Computed values

We ran PBE on monoclinic CaNiC2 [Cc, #9] and found that its mean atomic volume is 12.7 Å³/atom.

We ran r²SCAN on cubic Cs2LiIrF6 [Fm-3m, #225] and found that its mean atomic volume is 15.8 Å³/atom.

When monoclinic Ba2NbN3 [C2/c, #15] is calculated with r2SCAN+rVV10, the mean atomic volume is 19.9 Å³/atom.

We ran PBEsol on HfV3N4 [P4/mmm] and found that its mean atomic volume is 9.4 Å³/atom.

When cubic KMgSb [F-43m, #216] is calculated with r²SCAN, the mean atomic volume is 33.6 Å³/atom. As measured, KMgSb (P4/nmm) has a volume of 31.65 Å³/atom (diffraction).

When tetragonal KLaMg2O4 [P4/mmm, #123] ((001) in-plane biaxial strain of +1.5%) is calculated with PET-OMat-S (machine-learned potential), the mean atomic volume is 15.4 Å³/atom.

We ran r2SCAN+U on ludwigite-type Ni2AlO2(BO3) and found that its mean atomic volume is 8.9 Å³/atom.

When rock-salt LaS [Fm-3m, #225] ((001) in-plane biaxial strain of +1%) is calculated with PET-MAD-S 1.6 (machine-learned potential), the mean atomic volume is 26.0 Å³/atom. Experimentally, unstrained LaS (Fm-3m) has a volume of 25.08 Å³/atom (diffraction).